Calculated properties

wolframite-type magnesium tungstate (space group P2/c), +2.25% [100]/[010] shear strain by r2SCAN -> lowest optical phonon at the zone centre (negative if imaginary) 98.43 cm⁻¹, mean electronic relative permittivity 4.096, long-wavelength refractive index (mean over directions) 2.024; vs observed: unstrained MgWO4 (P2/c): refractive index 2.016 (at 1064 nm, middle principal value, prisms)
MnCo₂Pd₉ (space group P4/mmm) by PBEsol -> lowest optical phonon at the zone centre (negative if imaginary) 80.83 cm⁻¹
L12 NbRu₃ (space group Pm3̄m), ε_[001] = +1%, uniaxial by LDA -> lowest optical phonon at the zone centre (negative if imaginary) 142.8 cm⁻¹
1T-titanium disulfide, +3.38% [112̄0]/[11̄00] shear strain by HSE06+D3(BJ) -> lowest optical phonon at the zone centre (negative if imaginary) 140.6 cm⁻¹